First-principles data

Within r2SCAN, LiAcPt$_{2}$Si$_{2}$ (P$\bar{3}$m1, trigonal) is found to have an interband part of Im ε(ω) at a photon energy of 0.5 eV of 24, an interband part of Im ε(ω) at a photon energy of 0.75 eV of 23, an interband part of Im ε(ω) at a photon energy of 1 eV of 34, an interband part of Im ε(ω) at a photon energy of 1.25 eV of 25, an interband part of Im ε(ω) at a photon energy of 1.5 eV of 12 and an interband part of Im ε(ω) at a photon energy of 2 eV of 13.
Within DD-r²SCANH with spin-orbit coupling, Na$_{2}$SnGeI$_{3}$Br$_{3}$ (P2$_{1}$/m, monoclinic) is found to have a difference between the lowest direct and fundamental band gaps (E$_{dir}$ − E$_{g}$) in DD-r2SCANH of 0.13 eV.
Ca$_{2}$CrTaO$_{6}$ (C2/m, monoclinic) was studied in r²SCAN+U, where its energy above the convex hull equals 15 meV/atom, its mass per unit volume equals 5.88 g/cm3 and its SOC-corrected formation energy equals -3.188 eV/atom.
Within r²SCAN+rVV10 shifted to the HSE06 gap, AgBSe2 (P-1) is found to have a refractive index at 589 nm in a direction 54° from the a axis of 2.36, a refractive index at 589 nm at 20° to the c axis of 2.47 and a refractive index at 589 nm for light polarized at 30° to b of 3.07.
Within r2SCAN, Zr2NbRu5B2 (P4/mbm) is found to have a 4d orbital population per Zr atom (occupied states) of 2.8, an occupied Zr 4d band center relative to the Fermi level of -2.61 eV, a 4d orbital population per Nb atom (occupied states) of 4.0, an occupied Nb 4d band center relative to the Fermi level of -2.88 eV, a 4d orbital population per Ru atom (occupied states) of 7.2 and an occupied Ru 4d band center relative to the Fermi level of -2.71 eV.
Within PET-OMAD-S (machine-learned potential), Ga$_{5}$As$_{3}$Se$_{3}$ (Pmm2, orthorhombic) is found to have an enthalpy of formation of -0.4 eV/atom.
VPd3 (Pm-3m) (+0.8% biaxial strain in the (111) plane) was studied in SevenNet-0 (machine-learned potential) (remark: not the ground state), where its E$_{strain}$ equals 1.669 meV/atom and its average in-plane stress (σ$_{xx}$ + σ$_{yy}$)/2 (tensile > 0) equals 2.203 GPa.
rhombohedral tetraaluminium tricarbide was studied in r2SCAN, where its rms vibrational amplitude of aluminum along a single axis at T = 0 K equals 0.045 Å and its rms vibrational amplitude of carbon along a single axis at T = 0 K equals 0.051 Å.
Within r²SCAN+rVV10, Na3CeNp2Se6 (C2/m) is found to have an effective electron mass in the b direction of 0.45 m0, an electron eff. mass (6° off the (100) normal) of 0.68 m0 and a m$_{e}$* at 6° from c of 0.74 m0.
Within r2SCAN, Y$_{2}$AgZn$_{5}$ (Cmcm, orthorhombic) is found to have an EFG V$_{zz}$ (Ag) of 9.63 ×10²¹ V/m² and an EFG asymmetry parameter η at the Ag site of 0.26.
LaTeF (P4/nmm, tetragonal) was studied in r2SCAN, where its lowest ω$_{opt}$(Γ) (< 0 if imaginary) equals 73.38 cm⁻¹, its isotropic average of the lattice thermal conductivity tensor at 300 K equals 2.367 W/mK, its lattice thermal conductivity κ$_{⊥}$ (normal to c) at 300 K equals 2.733 W/mK, its lattice thermal conductivity κ$_{L}$ along c at 300 K equals 1.635 W/mK and its orientation-averaged phonon thermal conductivity at 300 K for isotopically pure material equals 2.385 W/mK.
Within r²SCAN+rVV10 shifted to the HSE06 gap, C$_{9}$H$_{10}$AgClN$_{6}$O$_{4}$ (P$\bar{1}$, triclinic) is found to have a static index of refraction (electronic only) of 1.69, an electronic dielectric constant of 2.87, a refractive index at 589 nm of 1.73, an optical birefringence (λ → ∞) of 0.255, an optical anisotropy Δn (589 nm) of 0.277 and a constringence of 29.
C$_{10}$H$_{5}$Ag$_{2}$N$_{3}$O$_{4}$ (Cc, monoclinic) was studied in r²SCAN+rVV10, where its volume per atom equals 11 Å³/atom. In experiments on it, the volume is 11.31 Å³/atom (298 K, diffraction).
Y$_{5}$SbAs$_{4}$ (Immm, orthorhombic) was studied in LDA, where its D(E) averaged from about 0.2 eV below to about 0.2 eV above E$_{F}$ equals 0.125 states/eV per atom.
Within r2SCAN, TaCuGa2 (P4/mmm) is found to have an a-axis lattice constant of 3.925 Å and a lattice constant c of 3.779 Å.
Sc2MgRuC (P4/mmm) was studied in r2SCAN, where its interband part of Im ε(ω) at a photon energy of 0.5 eV equals 12, its interband part of Im ε(ω) at a photon energy of 0.75 eV equals 17, its interband part of Im ε(ω) at a photon energy of 1 eV equals 25, its interband part of Im ε(ω) at a photon energy of 1.25 eV equals 24, its interband part of Im ε(ω) at a photon energy of 1.5 eV equals 28 and its interband part of Im ε(ω) at a photon energy of 2 eV equals 19.
CsCaP$_{3}$O$_{9}$ (Pnma, orthorhombic) was studied in r2SCAN, where its Cs phonon band center equals 58 cm⁻¹, its Ca phonon band center equals 231 cm⁻¹, its P phonon band center equals 633 cm⁻¹ and its O phonon band center equals 512 cm⁻¹.
Within revPBE0, KInS$_{2}$ (Pna2$_{1}$, orthorhombic) (+2% biaxial strain in the (100) plane) is found to have a calculated E$_{g}$^dir of 3.781 eV.
MgZn$_{2}$Al$_{3}$ (Immm, orthorhombic) was studied in r2SCAN, where its g(E$_{F}$) equals 0.30 per eV per atom.
Within r²SCAN + SOC, electrons in the conduction band of LGS (P3, trigonal) is found to have a highest power factor normalised by the relaxation time at 300 K of 2.7 ×10¹⁰ W/(m K² s), a highest power factor normalised by the relaxation time at 600 K of 7.3 ×10¹⁰ W/(m K² s) and a highest power factor normalised by the relaxation time at 900 K of 12 ×10¹⁰ W/(m K² s).
Within HSE12s, MgNi$_{2}$Al (P4/mmm, tetragonal) (+2.25% uniaxial strain along [110]) is found to have a lowest ω$_{opt}$(Γ) (< 0 if imaginary) of 155.9 cm⁻¹.
Within r²SCAN+D3(BJ), C$_{9}$H$_{6}$FNO$_{3}$S (P$\bar{1}$, triclinic) is found to have a calculated VBM–CBM gap of 3.3 eV.
Pt$_{2}$RhO$_{6}$ (C2/m, monoclinic) was studied in r²SCAN+rVV10, where its energy above the convex hull equals 129 meV/atom, its cohesive energy per atom equals 4.56 eV/atom, its mass per unit volume equals 9.34 g/cm3 and its SOC-corrected formation energy equals -0.673 eV/atom.
tantalum monosulfide (P6$_{3}$/mmc, hexagonal) was studied in PBEsol, where its volume per atom equals 15 Å³/atom.
Within DD-r²SCANH, CaIn$_{2}$S$_{3}$O (Cm, monoclinic) is found to have a calculated VBM–CBM gap of 3.2 eV.
BaV$_{3}$O$_{8}$ (P$\bar{1}$, triclinic) was studied in r²SCAN+U (remark: without LO-TO splitting), where its highest phonon wavenumber at q = 0 (without LO–TO splitting) equals 943 cm⁻¹.
Within HSE06+MBD-FI (on r²SCAN+rVV10's structures, with its gain from restacking), InCrNbO7 (P-3) (scheme: MBD-FI, parts: layers) is found to have a HSE06 exfoliation energy per unit area with many-body dispersion (MBD-FI) of 16.2 meV/Å².
Within r2SCAN, Ti4TaRu (C2/m) is found to have a net spin moment of 0.0 μB per atom.
Within r²SCAN+rVV10, BeNiF$_{6}$ (Pbca, orthorhombic) is found to have a net spin moment of 0.0 μB per atom.
CsBaVS4 (Pnma) was studied in r²SCAN+rVV10 and r²SCAN, where its Fröhlich coupling constant α for electrons equals 4.69, its electron polaron stabilization energy equals 89 meV, its hole Fröhlich coupling constant equals 3.79, its polaron binding energy for holes equals 72 meV and its effective mass of the hole polaron equals 4.1 m0.
CsRb$_{4}$K$_{3}$F$_{8}$ (R$\bar{3}$m, rhombohedral) was studied in r²SCAN shifted to the HSE06 gap, where its optical absorption edge at 1 μm⁻¹ (direct transitions only) equals 7.81 eV, its calculated absorption onset relative to the band gap equals 0.39 eV, its optical absorption edge at 10 μm⁻¹ (direct transitions only) equals 8.73 eV, its direct-transition absorption coefficient α(589 nm) equals 0.00 per μm and its ideal PCE at 0.5 μm absorber thickness (direct transitions only) equals 0.0 %.
MgZrN$_{2}$ (Pnma, orthorhombic) was studied in r²SCAN + SOC, where its Seebeck coefficient S of the undoped material at 900 K equals 136 uV/K.